Calculated properties

Formula; Symmetry; Case; measured; Theory; Result
Zr2Ni3Al9; C2/c; -; -; DFT (r2SCAN); "E above hull 52 meV/atom; E_coh per atom 4.68 eV/atom; total density of states (TDOS) at E_F 0.37 per eV per atom; unrenormalized Sommerfeld coefficient γ_0 12.0 mJ/(mol K²); crystallographic density D_x 4.79 g/cm³"
Ti4CuGe3; I4/mcm; -; -; DFT (r2SCAN); "E above hull 60 meV/atom; E_coh per atom 4.87 eV/atom; total density of states (TDOS) at E_F 0.71 per eV per atom; unrenormalized Sommerfeld coefficient γ_0 13.28 mJ/(mol K²); crystallographic density D_x 6.44 g/cm³"
MgBi2; C2/m; -; -; r2SCAN+rVV10; "E above hull 110 meV/atom; E_coh per atom 2.37 eV/atom; total density of states (TDOS) at E_F 0.39 per eV per atom; unrenormalized Sommerfeld coefficient γ_0 2.76 mJ/(mol K²); crystallographic density D_x 8.44 g/cm³; ΔE_f with SOC -0.047 eV/atom"
Rh3FeZr8; C222; -; -; DFT (r2SCAN); "E above hull 37 meV/atom; E_coh per atom 5.97 eV/atom; total density of states (TDOS) at E_F 1.17 per eV per atom; unrenormalized Sommerfeld coefficient γ_0 33.1 mJ/(mol K²); crystallographic density D_x 7.69 g/cm³"
Co2NiInN; P4/mmm; -; -; DFT (r2SCAN); "E above hull 71 meV/atom; E_coh per atom 4.28 eV/atom; total density of states (TDOS) at E_F 0.44 per eV per atom; unrenormalized Sommerfeld coefficient γ_0 5.20 mJ/(mol K²); crystallographic density D_x 9.03 g/cm³"
Ru5WHf2B2; P4/mbm; -; -; DFT (r2SCAN); "E above hull 0.0 meV/atom; E_coh per atom 7.10 eV/atom; total density of states (TDOS) at E_F 0.18 per eV per atom; unrenormalized Sommerfeld coefficient γ_0 4.1 mJ/(mol K²); crystallographic density D_x 13.14 g/cm³; ΔE_f with SOC -0.649 eV/atom"
Co3Ti; -; thin (0001)-oriented layer, about 8 Å thick; -; PBEsol+DMFT; electronic specific heat coefficient 32.052 mJ/(mol K²)
V4SrO9; P4/n; -; -; r2SCAN+U; "ρ(300 K) 3.83 g/cm³; static bulk modulus 35 GPa; bulk modulus at 0 K 35 GPa; bulk modulus at 300 K 36 GPa; isobaric heat capacity at 300 K 258 J/(mol K); specific heat c at T = 300 K 0.593 J/g·K"
chalcopyrite AlAgTe2; -; -; volume 29.31 Å³/atom (diffraction); r2SCAN+rVV10; "volume V at T = 300 K 30.45 Å³/atom; ρ(300 K) 5.32 g/cm³; static bulk modulus 50 GPa; bulk modulus at 0 K 49 GPa; bulk modulus at 300 K 48 GPa; isobaric heat capacity at 300 K 94.8 J/(mol K)"
CsCl-type InRh; -; -1.6% biaxial strain in the (110) plane; -; PBEsol+DMFT; electronic specific heat coefficient 3.712 mJ/(mol K²)
CaPtBi; P63mc; -; -; DFT (r2SCAN); "E above hull 58 meV/atom; E_coh per atom 4.16 eV/atom; total density of states (TDOS) at E_F 0.71 per eV per atom; unrenormalized Sommerfeld coefficient γ_0 5.04 mJ/(mol K²); crystallographic density D_x 10.25 g/cm³; ΔE_f with SOC -0.749 eV/atom"
W6Fe7; R-3m; (10-11) surface, 4.0 Å film; -; PBEsol+DMFT; electronic specific heat coefficient 201.8 mJ/(mol K²)
SnRh4TiMg2; P4/mmm; -; -; DFT (r2SCAN); "E above hull 3 meV/atom; E_coh per atom 4.89 eV/atom; total density of states (TDOS) at E_F 0.27 per eV per atom; unrenormalized Sommerfeld coefficient γ_0 5.04 mJ/(mol K²); crystallographic density D_x 8.68 g/cm³; ΔE_f with SOC -0.746 eV/atom"
Al2Ir2CoCrV2; P-4m2; -; -; DFT (r2SCAN); "E above hull 13 meV/atom; E_coh per atom 5.50 eV/atom; total density of states (TDOS) at E_F 0.37 per eV per atom; unrenormalized Sommerfeld coefficient γ_0 7.04 mJ/(mol K²); crystallographic density D_x 10.32 g/cm³; ΔE_f with SOC -0.623 eV/atom"
AlInAg2Pd2Ti2; P-4m2; -; -; DFT (r2SCAN); "E above hull 65 meV/atom; E_coh per atom 4.05 eV/atom; total density of states (TDOS) at E_F 0.46 per eV per atom; unrenormalized Sommerfeld coefficient γ_0 8.72 mJ/(mol K²); crystallographic density D_x 8.44 g/cm³"
Mn2Tb2BaO7; C2/m; -; -; r2SCAN+U; "E above hull 14 meV/atom; total density of states (TDOS) at E_F 0.09 per eV per atom; unrenormalized Sommerfeld coefficient γ_0 2.4 mJ/(mol K²); crystallographic density D_x 7.38 g/cm³; total magnetization excluding 4f moments 8 μB per formula unit"